Computed values

formula  space group  system  theory  remark  calculated band gap [eV]  experimental value
Ga₂GeO₄  Ama2  -  HSE06  -  4.66  -
Na3AmTa4O12  Amm2  -  HSE06  -  0.00  -
wurtzite BeO  P63mc  -2% biaxial strain in the (10-10) plane  PBEsol+D3  -  7.77  unstrained BeO (wurtzite, P63mc): band gap = 10.6 eV
Hf2PdS6  P-1  -  LDA  -  0.54  -
LiLu2RuO6  P21/c  on the lattice of LiLa2RuO6  HSE06  -  2.42  -
SmYO₂(O₂)  Cm  -  HSE06  4f levels left out  5.54  -
spinel MnCr₂S₄  -  -  PBE  -  0.35  -
InOsO4  P2/c  -  HSE06  -  2.14  -